Simulation summary

We ran PBEsol on MgMo2CN2 [P63/mmc] and found that its shear modulus is 206 GPa and its E is 500 GPa.
When the iron niobium telluride FeNb4Te4 [Pbam] is calculated with r²SCAN+rVV10, the shear modulus is 19.2 GPa, the E is 47.3 GPa, the Poisson's coefficient ν is 0.23, the mass density is 6.65 g cm⁻³, the bulk modulus under hydrostatic loading is 22.2 GPa and the universal anisotropic index is 3.7.
In experiments on Mg2SiO4 (Fd-3m), the shear modulus is 119 GPa (single crystal, Brillouin scattering). In experiments on Mg2SiO4 (orthorhombic, Pnma), the Young's modulus is 201 GPa (polycrystal, 293 K, isotropic average from single-crystal data). When Mg2SiO4 [Fd-3m] is calculated with r²SCAN+rVV10, the shear modulus is 130 GPa and the E is 320 GPa.
We ran r²SCAN+U on the copper iron oxide CuFeO2 [R-3] and found that its shear modulus is 14 GPa and its E is 38 GPa.
In experiments on BaSi (Cmcm), the density is 4.433 g/cm³ (X-ray). We ran r2SCAN on the barium silicide BaSi [Cmcm] and found that its shear modulus is 21.2 GPa, its E is 52.9 GPa, its Poisson's coefficient ν is 0.25, its mass density is 4.34 g cm⁻³, its bulk modulus under hydrostatic loading is 34.6 GPa and its universal anisotropic index is 1.6.
We ran r²SCAN+rVV10 on SnSbSe2 [P21/m] and found that its shear modulus is 14.4 GPa, its E is 36.8 GPa, its Poisson's coefficient ν is 0.28, its mass density is 5.88 g cm⁻³, its bulk modulus under hydrostatic loading is 27.4 GPa and its universal anisotropic index is 0.63.
We ran r2SCAN on antifluorite Rb2S [Fm-3m] and found that its shear modulus is 8 GPa and its E is 20 GPa.
We ran r2SCAN on NbAgZn6 [P4/mmm] and found that its shear modulus is 44.4 GPa, its E is 118 GPa, its Poisson's coefficient ν is 0.33, its mass density is 8.27 g cm⁻³, its bulk modulus under hydrostatic loading is 116 GPa and its universal anisotropic index is 1.3.
When Nb6P2N [C2/m] is calculated with r2SCAN, the shear modulus is 107 GPa, the E is 277 GPa, the Poisson's coefficient ν is 0.29, the mass density is 7.77 g cm⁻³, the bulk modulus under hydrostatic loading is 219 GPa and the universal anisotropic index is 0.51.
When the Pt-Au compound PtAu3 [P-6m2] is calculated with r2SCAN, the shear modulus is 35.3 GPa, the E is 99.4 GPa, the Poisson's coefficient ν is 0.41, the mass density is 19.3 g cm⁻³, the bulk modulus under hydrostatic loading is 177 GPa and the universal anisotropic index is 1.4.
We ran r2SCAN on ScMn2SiC [Cmcm] and found that its shear modulus is 86.0 GPa, its E is 218 GPa, its Poisson's coefficient ν is 0.27, its mass density is 5.07 g cm⁻³, its bulk modulus under hydrostatic loading is 155 GPa and its universal anisotropic index is 0.41.
We ran r2SCAN on the palladium gallium arsenide Pd6Ga2As [P-62m] and found that its shear modulus is 38.4 GPa, its E is 107 GPa, its Poisson's coefficient ν is 0.39, its mass density is 10.5 g cm⁻³, its bulk modulus under hydrostatic loading is 159 GPa and its universal anisotropic index is 2.7.